First-principles data

DFT-PBEsol run on Ba2LuPO6 [Fm-3m] finished: static dielectric constant = 20.5
DFT-r2SCAN run on La3YAl4S12 [Pm] finished: static dielectric constant = 22.8
DFT-r2SCAN run on Hg2MoWO8 [C2] finished: static dielectric constant = 11.9
DFT-r2SCAN run on SrTiO₃ [P2₁/m, #11] finished: static dielectric constant = 9.9 [experiment: SrTiO3 (Pm-3m): static permittivity 310 (293 K)]
r²SCAN and r²SCAN+rVV10 run on ordered Hg₀.₅Zn₀.₅Se [I4̄2d, #122] finished: static dielectric constant = 16.0
DFT-PBEsol run on ordered LiMg₀.₅Zn₀.₅Sb [P4̄m2, #115] (remark: doubtful) finished: static dielectric constant = 18.1
DFT-PBEsol run on KMgBO₃ [C2/c, #15] finished: static dielectric constant = 7.6
DFT-r2SCAN run on YSc₂N₃ [P3̄m1, #164] finished: static dielectric constant = 59.2
DFT-PBEsol run on ordered LiAl₀.₅Ga₀.₅Se₂ [I4̄, #82] finished: static dielectric constant = 8.1
DFT-r2SCAN run on corundum-type In2O3 [R-3c] finished: static dielectric constant = 12.1
r²SCAN+U and HSE06 run on pyrochlore Dy₂V₂O₇ finished: static dielectric constant = 157.0
DFT-r2SCAN run on Cu₃NbSe₃Te [R3m, #160] finished: static dielectric constant = 7.7
r²SCAN+U and HSE06 run on CsMn(CN)₃ [Fm3̄m, #225] finished: static dielectric constant = 9.8
r²SCAN+D3(BJ) run on Cd2MgZnS2Se2 [Pm] finished: static dielectric constant = 8.4
r²SCAN+U and HSE06 run on MnSnF₆ [R3̄, #148] finished: static dielectric constant = 5.6
DFT-r2SCAN run on zircon-type YVO₄ finished: static dielectric constant = 11.2 [experiment: static permittivity 9.9 (polycrystal, microwave dielectric measurement)]
DFT-r2SCAN run on Rh₂(SO₄)₃ [R3̄, #148] finished: static dielectric constant = 7.0
DFT-r2SCAN run on NaBC [P63/mmc] finished: static dielectric constant = 10.7
DFT-PBE run on Na₂W₂O₇ [Cmce, #64] finished: static dielectric constant = 9.5 [experiment: static permittivity 8.1 (ceramic, microwave frequency)]
DFT-r2SCAN run on Ca₂MgO₃ [Immm, #71], under 4.5 GPa (remark: doubtful: two programs disagree under PBEsol) finished: static dielectric constant = 26.9
r²SCAN and r²SCAN+rVV10 run on CsGaS₂-mC16 finished: static dielectric constant = 7.2
r²SCAN and r²SCAN+rVV10 run on ordered Hg₀.₅Cd₀.₅Te [Cm, #8] finished: static dielectric constant = 16.2
SG4 run on wurtzite ZnS, [0001]–[11̄00] shear strain: +1.5% finished: static dielectric constant = 8.8 [experiment: unstrained ZnS (phase not stated): static permittivity 8.4]
r²SCAN+U and HSE06 run on Mn4SnH2Si4B2O18 [P-1] finished: static dielectric constant = 7.6
DFT-r2SCAN run on β-Bi₂O₃ finished: static dielectric constant = 34.2 [experiment: Bi2O3 (P21/c): static permittivity 18.2 (298 K, at 2 MHz)]
DFT-r2SCAN run on Gd2S3-type Y2O3 [Pnma] finished: static dielectric constant = 24.6 [experiment: Y2O3 (Ia-3): static permittivity 15 (approximate value)]
r²SCAN and r²SCAN+rVV10 run on DySBr [Pmmn, #59] finished: static dielectric constant = 10.0
B3LYP run on rutile GeO2 [P42/mnm] finished: static dielectric constant = 14.0 [experiment: static permittivity 14.5 (single crystal, in the basal plane, infrared reflectance)]
DFT-r2SCAN run on cubic double perovskite Sr₂AlNbO₆ finished: static dielectric constant = 25.7 [experiment: static permittivity 19 (ceramic, at 8.3 GHz, sintered in oxygen)]
DFT-r2SCAN run on K₃SeO₄H [P4̄3m, #215] finished: static dielectric constant = 5.5
r²SCAN+D3(BJ)-ATM run on ordered Cd₀.₅Hg₀.₅O [P6₃/mmc, #194] (remark: doubtful) finished: static dielectric constant = 8.4
PBEsol+U run on LuVO3 [Pnma] finished: static dielectric constant = 18.7